GFN1-xTB (tight binding) run on ordered CuI0.5Cl0.5 in P-4m2 finished: volume = 25.1 Å³/atom
r²SCAN run on La2NBr3 in Ibam finished: net magnetic moment = 0.00 μB/atom
r2SCAN+rVV10 run on Tl2ScInSe4 in P2/m finished: mass that the first step gives off as Se = 17.9 %
r2SCAN+rVV10 run on CsNbBr3 in P63/mmc finished: volume = 31.2 Å³/atom
r2SCAN with spin-orbit coupling run on WSeS in P-6m2 finished: band gap with spin-orbit coupling in r2SCAN = 0.75 eV; vs experimental value: WSeS (P3m1): optical gap 1.89 eV (film, 1 layer, 4 K, reflectance contrast and photoluminescence)
LDA run on α-GeTe in R3m, +3% biaxial strain parallel to (11-20) finished: lowest optical phonon at the zone centre (negative if imaginary) = 74.16 cm⁻¹
PBE activation and segregation energies in a Korhonen-type stress, solute and void model run on Cu with 0.105% Zr, 120 nm grains and Σ5(310) boundaries finished: log10 of the lifetime in hours = 6.39
r2SCAN+rVV10 run on ordered TlI0.5Br0.5 in P4/mmm finished: volume = 33.6 Å³/atom
GGA-PBEsol run on ordered SrTe0.25Se0.75 in Pm-3m finished: hole mass (harmonic mean over directions) = 0.365 m_e, shear modulus (Hill average) = 26.78 GPa, Young's modulus (Hill average) = 66.31 GPa, highest zone-centre vibration of the computed cell = 168.7 cm⁻¹, energy of mixing from SrSe and SrTe in the Fm-3m structure = 32.02 meV/atom, Poisson's ratio (Hill average) = 0.238
r²SCAN run on Mg2Ti2NbN5 in P63mc finished: net magnetic moment = 0.00 μB/atom
GGA-PBEsol run on B19 MoIr in Pmma finished: electron-phonon coupling constant λ = 0.467, electrons' mean free path at 300 K = 7.811 nm
r²SCAN run on RbBaBO3 in C2/m finished: volume = 16.5 Å³/atom